crystal, space group, system, functional, remark, result, experiment
InAuMg4, I422, -, PET-OMat-S (machine-learned potential), -, elastic constant C44 12.97 GPa; Poisson's ratio (Hill average) 0.395, -
Ni7Ir, Fm-3m, -, hybrid DFT (HSE06), -, elastic constant C44 102.2 GPa; largest spin moment on one atom 1.143 μB; Poisson's ratio (Hill average) 0.333; longitudinal speed of sound in a polycrystal 4.942 km/s; transverse speed of sound in a polycrystal 2.471 km/s; elastic Debye temperature 363.3 K, -
TiNb2Si2, P4/mbm, -, PET-OMat-S (machine-learned potential), -, elastic constant C44 127.8 GPa; Poisson's ratio (Hill average) 0.236; longitudinal speed of sound in a polycrystal 7.265 km/s; transverse speed of sound in a polycrystal 4.271 km/s; elastic Debye temperature 562.1 K, -
hcp Ar, -, -, PET-MAD-S 1.6+D3(BJ) (machine-learned potential), -, elastic constant C44 1.26 GPa; Poisson's ratio (Hill average) 0.364, "Ar (solid, Fm-3m): Poisson's ratio 0.25 (0 K, sonic)"
Cd7Se6Te, R3m, -, Stillinger-Weber (force field), -, elastic constant C44 26.75 GPa; Poisson's ratio (Hill average) 0.265; longitudinal speed of sound in a polycrystal 3.926 km/s; transverse speed of sound in a polycrystal 2.221 km/s; elastic Debye temperature 240.8 K, -
Mg2RuSc2, I4/mmm, -, PET-OMat-S (machine-learned potential), -, elastic constant C44 45.49 GPa; Poisson's ratio (Hill average) 0.253; longitudinal speed of sound in a polycrystal 5.228 km/s; transverse speed of sound in a polycrystal 3.005 km/s; elastic Debye temperature 360.8 K, -
Ni9FeTi2, P4/mmm, -, EAM (force field), -, elastic constant C44 99.19 GPa; Poisson's ratio (Hill average) 0.315; longitudinal speed of sound in a polycrystal 5.403 km/s; transverse speed of sound in a polycrystal 2.809 km/s; elastic Debye temperature 411.0 K, -
BeAg2PbO4, I-4, -, MACE-MPA-0 (machine-learned potential), -, elastic constant C44 18.67 GPa; Poisson's ratio (Hill average) 0.401; longitudinal speed of sound in a polycrystal 3.845 km/s; transverse speed of sound in a polycrystal 1.561 km/s; elastic Debye temperature 217.7 K, -
KBC, P-6m2, -, PBEsol+D3(BJ), -, elastic constant C44 52.59 GPa; Poisson's ratio (Hill average) 0.184; longitudinal speed of sound in a polycrystal 9.393 km/s; transverse speed of sound in a polycrystal 5.844 km/s; elastic Debye temperature 860.6 K, -
Mg6S5Se, R3, -, MACE-MPA-0 (machine-learned potential), -, elastic constant C44 18.55 GPa; highest zone-centre vibration of the computed cell 323.2 cm⁻¹; Poisson's ratio (Hill average) 0.347; longitudinal speed of sound in a polycrystal 5.812 km/s; transverse speed of sound in a polycrystal 2.812 km/s; elastic Debye temperature 326.7 K, -
ordered Cd0.5Hg0.5Se, P4/mmm, with the lattice vectors of CdHgS2, MACE-MPA-0 (machine-learned potential), -, elastic constant C44 19.76 GPa; Poisson's ratio (Hill average) 0.373; longitudinal speed of sound in a polycrystal 4.030 km/s; transverse speed of sound in a polycrystal 1.816 km/s; elastic Debye temperature 219.3 K, -
Co2MnMg, P4/mmm, -, PET-OMat-S (machine-learned potential), -, elastic constant C44 97.24 GPa; Poisson's ratio (Hill average) 0.255; longitudinal speed of sound in a polycrystal 5.950 km/s; transverse speed of sound in a polycrystal 3.413 km/s; elastic Debye temperature 485.7 K, -
FeYB2O6, R-3, -, PET-OMat-S (machine-learned potential), not the ground state, elastic constant C44 61.33 GPa; Poisson's ratio (Hill average) 0.306; longitudinal speed of sound in a polycrystal 7.606 km/s; transverse speed of sound in a polycrystal 4.022 km/s; elastic Debye temperature 609.0 K, -
Ti2Hf3C2N3, R3m, -, MACE-MPA-0 (machine-learned potential), -, elastic constant C44 172.3 GPa; Poisson's ratio (Hill average) 0.228; longitudinal speed of sound in a polycrystal 6.816 km/s; transverse speed of sound in a polycrystal 4.045 km/s; elastic Debye temperature 597.3 K, "Ti2Hf3C2N3 (alloy, Fm-3m): Poisson's ratio 0.2 (sound velocity)"
Al3Co4Si, P4/mmm, -, hybrid DFT (HSE06), doubtful, elastic constant C44 132.4 GPa; Poisson's ratio (Hill average) 0.219; longitudinal speed of sound in a polycrystal 6.614 km/s; transverse speed of sound in a polycrystal 3.967 km/s; elastic Debye temperature 585.0 K, -
InSnTe, R-3m, -, PET-OMAD-S+D3(BJ) (machine-learned potential), -, elastic constant C44 12.62 GPa; Poisson's ratio (Hill average) 0.311, -